Q: What does r2SCAN+rVV10 give for Bi2AuRb5 (space group P63/mmc)?
A: The mean atomic volume is 44.9 Å^3/atom.

Q: What does DFT (PBEsol) give for AlGa2P3 (space group I-4m2)?
A: The computed VBM–CBM gap is 1.47 eV.

Q: What does PW91 give for ordered CrP0.5As0.5 (space group P-6m2)?
A: The computed VBM–CBM gap is 0.00 eV.

Task: estimate the r2SCAN meta-GGA result for Pt2RbS3 (space group P-3m1).
Answer: mean atomic volume 24.7 Å^3/atom

Task: estimate the r2SCAN meta-GGA result for L12 ScPt3 (space group Pm-3m).
Answer: mean atomic volume 15.7 Å^3/atom
Measurements on it find a volume of 15.45 Å³/atom (diffraction).

Task: estimate the G0W0@r2SCAN (with r2SCAN's spin-orbit coupling added) result for Be2ZnI4Br2 (space group Ibam).
Answer: computed spin-orbit-corrected G0W0 minimum direct gap 5.42 eV and computed energy of the minimum direct gap above Eg in G₀W₀ with SO coupling 0.00 eV

Task: estimate the DFT (PBE) result for L12 Fe3Pd (space group Pm-3m).
Answer: lowest Γ-point phonon frequency excluding acoustic modes (imaginary reported as negative) 160.7 cm⁻¹

Q: What does r2SCAN, of the electrons alone, at long wavelengths give for AuK3Se2 (space group R-3c)?
A: The double refraction is 0.386 and the real part of the refractive index is 1.895.